{"formula": "InGaF6", "sg": "Fm-3m", "xc": "HSEsol", "volume per atom [Å^3/atom]": 15.1}
{"formula": "Ag2HgSiTe2Se2", "sg": "Fmm2", "xc": "r2SCAN+rVV10", "volume per atom [Å^3/atom]": 28.2}
{"formula": "Y2Ge3N4", "sg": "Pma2", "xc": "r²SCAN", "volume per atom [Å^3/atom]": 14.8}
{"formula": "LaCuGaAl2", "sg": "Imm2", "xc": "r²SCAN", "volume per atom [Å^3/atom]": 19.4}
{"formula": "LiClO4", "sg": "Pnma", "xc": "BLYP", "volume per atom [Å^3/atom]": 13.2, "measured": "volume = 12.05 Å³/atom (diffraction)"}
{"formula": "marcasite-type RuP2", "xc": "r2SCANh", "volume per atom [Å^3/atom]": 14.4, "measured": "volume = 14.42 Å³/atom (diffraction)"}
{"formula": "BaSrNF", "sg": "R3m", "xc": "HSE", "volume per atom [Å^3/atom]": 20.9}
{"formula": "LaSc7In8F48", "sg": "R3", "xc": "r2SCAN0", "volume per atom [Å^3/atom]": 16.1}
{"formula": "Al2TeSeAt2", "sg": "P-1", "xc": "rVV10", "volume per atom [Å^3/atom]": 35.8}
{"formula": "AsSb3Se3Te3", "sg": "Pm", "xc": "BEEF-vdW", "volume per atom [Å^3/atom]": 31.9}
{"formula": "IrNi3Ge2Si2", "sg": "Pm", "case": "+1.2% uniaxial strain along [001]", "xc": "r²SCAN", "volume per atom [Å^3/atom]": 13.3}
{"formula": "RbTiF5", "sg": "Imma", "xc": "r²SCAN", "volume per atom [Å^3/atom]": 17.4}
{"formula": "Nb0.75Ta0.25B2", "sg": "P6/mmm", "case": "statistically disordered mixed crystal", "xc": "r²SCAN", "volume per atom [Å^3/atom]": 9.2}
{"formula": "Cr3N2", "sg": "R-3m", "xc": "GGA-PBEsol", "volume per atom [Å^3/atom]": 8.6}
{"formula": "Sr2TaN3", "sg": "C2/c", "xc": "HSE", "volume per atom [Å^3/atom]": 17.8, "measured": "volume = 17.68 Å³/atom (diffraction)"}
{"formula": "Mg4ZnS2Se3", "sg": "Imm2", "xc": "r²SCAN", "volume per atom [Å^3/atom]": 24.1}
{"formula": "UO2(C2O4)·3H2O", "sg": "P2_1/c", "xc": "r2SCAN+rVV10", "volume per atom [Å^3/atom]": 11.6, "measured": "volume = 12.18 Å³/atom (diffraction)"}
{"formula": "MgAg8", "sg": "I4/mmm", "xc": "r²SCAN", "volume per atom [Å^3/atom]": 17.4}
{"formula": "Sr2TiIrO6", "sg": "Fm-3m", "xc": "r²SCAN", "volume per atom [Å^3/atom]": 12.1}
{"formula": "TiSi2-type TiGe2", "xc": "GGA-PBEsol", "volume per atom [Å^3/atom]": 15.5, "measured": "volume = 15.97 Å³/atom (diffraction)"}
{"formula": "Mo4N3", "sg": "Imm2", "xc": "r²SCAN", "volume per atom [Å^3/atom]": 10.8}
{"formula": "MnAuSe4", "sg": "P2/m", "xc": "r²SCAN", "volume per atom [Å^3/atom]": 23.3}
{"formula": "Sc4P2SbAsO16", "sg": "Immm", "case": "+2.4% uniaxial strain along [010]", "xc": "r²SCAN", "volume per atom [Å^3/atom]": 10.6}
{"formula": "chalcopyrite ZnSiP2", "xc": "HSEsol", "volume per atom [Å^3/atom]": 18.6}
{"formula": "Mn3Pt7", "sg": "C2/m", "xc": "PET-OMat-S (machine-learned potential)", "volume per atom [Å^3/atom]": 15.1}
{"formula": "AuSnO(BO3)", "sg": "P-1", "xc": "r2SCAN+rVV10", "volume per atom [Å^3/atom]": 13.8}
{"formula": "Ti3NbZn2", "sg": "Cmmm", "xc": "r²SCAN", "volume per atom [Å^3/atom]": 16.0}
{"formula": "antifluorite Na2O", "xc": "r2SCAN0", "volume per atom [Å^3/atom]": 13.5, "measured": "volume = 14.25 Å³/atom (diffraction)"}
{"formula": "zinc-blende SiGe", "case": "+1.5% biaxial strain in the (111) plane", "xc": "WC", "volume per atom [Å^3/atom]": 22.0}
{"formula": "MgRh2In", "sg": "Fm-3m", "xc": "r²SCAN", "volume per atom [Å^3/atom]": 15.6}
{"formula": "zinc-blende BeTe", "case": "+1.2% biaxial strain in the (110) plane", "xc": "WC", "volume per atom [Å^3/atom]": 22.5}
{"formula": "Ga2Se5", "sg": "I4/m", "xc": "r²SCAN", "volume per atom [Å^3/atom]": 25.3}